Crystal, Space group, System, Functional, Volume [Å³/atom], experiment
Pb3Hg3SeTe5, Cm, -, PET-OMAD-S (machine-learned potential), 34.7, -
RhNi2Te6, P-31m, -, SevenNet-0 (machine-learned potential), 24.4, -
Co3Ag4Cu, P2/m, +1.5% biaxial strain in the (001) plane, EAM (force field), 14.7, -
MnFe3, Pm-3n, -, r2SCAN, 12.2, -
KLaPo2, R-3m, -, r²SCAN+rVV10, 40.7, -
CuScSe2, P2_1/c, -, r2SCAN, 20.8, -
BeAl2S4, I-42m, -, r2SCAN, 19.2, -
Sc3RuSi3, Pnma, -, r2SCAN, 17.1, -
VCoRuAl, F-43m, -, r2SCAN, 12.6, -
ordered Pt3Al0.5In0.5, P4/mmm, P4/mmm order with 67% unlike pairs, SG4, 15.2, -
Hf3Nb3Au2, R32, -, WC, 18.6, -
CdMn3Ti2O8, Imm2, -, r²SCAN+U, 12.0, -
AlW3, Immm, -, EAM (force field), 16.5, -
La2CuAu, Amm2, -, BEEF-vdW, 27.4, -
InZrF5, C2/c, -, r2SCAN, 18.4, -
Fe4O5, Cmcm, -, r2SCAN, 9.8, volume = 9.94 Å³/atom (diffraction)